formula & symmetry & system & experiment & theory & result \\
\hline
KBaZn$_{2}$As$_{2}$ & No. 194 & - & - & DFT (r2SCAN) & ρ 4.78 g/cm3; E$_{hull}$ (compound itself excluded from the hull) 84 meV per atom; cohesive energy (E$_{coh}$) 2.64 eV atom⁻¹; electronic DOS g(E$_{F}$) 0.35 per eV per atom \\
EuTaCrB$_{6}$ & No. 44 & - & - & DFT (r2SCAN) & shear modulus μ 164 GPa; elastic modulus (E) 388 GPa \\
CaRe$_{2}$O$_{6}$ & No. 14 & - & - & DFT (r2SCAN) & ρ 7.85 g/cm3; E$_{hull}$ (compound itself excluded from the hull) 25 meV per atom; cohesive energy (E$_{coh}$) 5.90 eV atom⁻¹; electronic DOS g(E$_{F}$) 0.16 per eV per atom \\
TlOH & No. 62 & - & TlOH (phase not stated): formation enthalpy -57.44 kcal/mol (298 K) & vdW-DF-cx & ΔE$_{f}$ -0.81 eV atom⁻¹ \\
rock-salt TiC & - & 3 GPa & TiC (Fm-3m) at ambient pressure: volume 10.13 Å³/atom (diffraction) & DFT-PBE & mean atomic volume 10.0 Å³ per atom \\
NbTe$_{4}$ & No. 124 & - & - & r2SCAN+rVV10 & spin polarization P of the electric current (P < 0 for minority spin) 0.0 %; root-mean-square band velocity at E$_{F}$ 4.66 10⁵ m/s; ħω_p (minimum over directions) 1.90 eV; ρλ product 42.5 10⁻¹⁶ Ω m²; resistivity–mean free path product along the most favorable axis 22.4 10⁻¹⁶ Ω m²; ρ × λ (worst-case axis) 77.2 10⁻¹⁶ Ω m² \\
zinc-blende BAs & - & biaxial ε$_{∥}$ = +1%, (001) plane & - & DFT-PBE & directionally averaged hole effective mass (harmonic mean) 0.224 m0; strain energy 2.279 meV per atom; mean biaxial stress (tension positive) 2.903 GPa \\
ThV$_{2}$O$_{6}$(SeO$_{3}$) & No. 57 & - & - & r2SCAN, of the electrons alone, at long wavelengths & index of refraction 2.110; optical birefringence 0.089 \\
Cu$_{3}$Ir & No. 221 & - & - & DFT-PBEsol & longitudinal sound velocity v$_{l}$ (polycrystalline) 4.822 km s⁻¹; transverse acoustic velocity v$_{T}$ in polycrystalline form 2.246 km s⁻¹; elastic Debye temperature θ$_{D}$ 327.9 K \\
CaMg$_{2}$N$_{2}$ & No. 164 & (0001) slab & - & DFT (r2SCAN) & surface ionisation energy 3.23 eV \\
TiRu$_{3}$Al$_{2}$ & No. 164 & - & - & DFT-PBEsol & electron-phonon resistivity at 300 K 15.1 μΩ·cm \\
AuCd$_{3}$ & No. 221 & - & - & DFT (r2SCAN) & electron-phonon resistivity at 300 K 7.0 μΩ·cm \\
MnSeO$_{4}$ & No. 63 & - & Néel temperature 20.5 K (α, NiSO4 type) & r2SCAN+U fit to orders, Monte Carlo & Néel point from a spin-model fit to magnetic orders 25 K \\
YScS3 & Fddd & - & YScS3 (orthorhombic, Pna21): density 3.63 g/cm³ (single crystal, X-ray density) & DFT (r2SCAN) & ρ 3.20 g/cm3; E$_{hull}$ (compound itself excluded from the hull) 7 meV per atom; cohesive energy (E$_{coh}$) 5.70 eV atom⁻¹ \\
N$_{3}$Br & No. 26 & - & - & r2SCAN+D4 & ΔE$_{f}$ 0.82 eV atom⁻¹ \\
La$_{2}$PtI$_{2}$ & No. 164 & - & - & r2SCAN+rVV10 & mean atomic volume 35.3 Å³ per atom \\
EuHg$_{3}$ & No. 194 & - & - & DFT (r2SCAN) & ρ 11.85 g/cm3; E$_{hull}$ (compound itself excluded from the hull) 47 meV per atom; cohesive energy (E$_{coh}$) 1.32 eV atom⁻¹; electronic DOS g(E$_{F}$) 0.49 per eV per atom \\
NbO$_{2}$F & No. 9 & - & NbO2F (alloy, Pm-3m): band gap 3.29 eV (UV-vis diffuse reflectance) & r2SCAN+rVV10 & computed VBM–CBM gap 2.97 eV \\
YCrO$_{4}$ & No. 88 & - & - & PBE+U & ρ 4.72 g/cm3 \\
RbCa$_{2}$Sb$_{3}$O$_{10}$ & No. 123 & - & - & hybrid DFT (HSE06) & magnetization M 0.00 μ_B/atom \\
SbB$_{3}$O$_{6}$ & No. 5 & - & - & hybrid DFT (HSE06) & computed VBM–CBM gap 5.32 eV \\
BiTaS2 & P-6m2 & - & - & r2SCAN+rVV10 & magnetization M 0.00 μ_B/atom \\
ScFe$_{6}$Be$_{6}$ & No. 71 & - & - & DFT (r2SCAN) & ρ 5.03 g/cm3; E$_{hull}$ (compound itself excluded from the hull) 280 meV per atom; cohesive energy (E$_{coh}$) 4.14 eV atom⁻¹; electronic DOS g(E$_{F}$) 0.62 per eV per atom \\
Cu$_{3}$SeS$_{2}$ & No. 63 & - & - & r2SCAN+rVV10 & ρ 5.23 g/cm3; cohesive energy (E$_{coh}$) 3.73 eV atom⁻¹; electronic DOS g(E$_{F}$) 0.277 per eV per atom \\
LiCrB$_{2}$O$_{5}$ & No. 2 & - & - & r2SCAN+U & ρ 3.20 g/cm3; E$_{hull}$ (compound itself excluded from the hull) 92 meV per atom \\
Cd$_{5}$Pb$_{3}$Te$_{8}$ & No. 8 & constrained to the Cd$_{5}$Hg$_{3}$Te$_{8}$ lattice & - & PBE+D3 & directionally averaged hole effective mass (harmonic mean) 0.484 m0 \\
Ca2MnTeO6 & Pn-3 & at: R & - & a learned potential, harmonic, on a structure that the potential relaxed and DFT didn't & lowest zone-center optical phonon frequency (MLIP, imaginary shown as negative) -109 cm⁻¹; ω$_{max}$(Γ) (MLIP, no LO-TO splitting) 762 cm⁻¹; MLIP-predicted frequency of the softest cell-doubling mode (negative for an unstable mode) -99 cm⁻¹; frequency of the most unstable phonon mode with a machine-learned interatomic potential (negative, or 0 if all modes are stable) -109 cm⁻¹; phonon ω$_{max}$ (MLIP) 774 cm⁻¹; lowest phonon at R (negative if imaginary) by a learned potential -99 cm⁻¹ \\
In$_{5}$P$_{2}$As$_{3}$ & No. 160 & (11$\bar{2}$0) slab, slab thickness = 8.6 Å & - & DFT-PBE & surface ionisation energy 5.03 eV \\
Pb$_{3}$ZnS$_{3}$Se & No. 6 & - & - & DFT-PBEsol & computed VBM–CBM gap 0.72 eV \\
2H-AlN & - & uniaxial strain ∥ [11$\bar{2}$0]: +1% & - & DFT-PBEsol & electron effective mass m* 0.30 m0 \\
CsCl-type CaPd & No. 221 & - & - & DFT-PBEsol & ΔE$_{f}$ -0.62 eV atom⁻¹ \\
PdPtAs & No. 189 & - & - & DFT (r2SCAN) & ρ 13.00 g/cm3; cohesive energy (E$_{coh}$) 4.48 eV atom⁻¹; electronic DOS g(E$_{F}$) 0.557 per eV per atom \\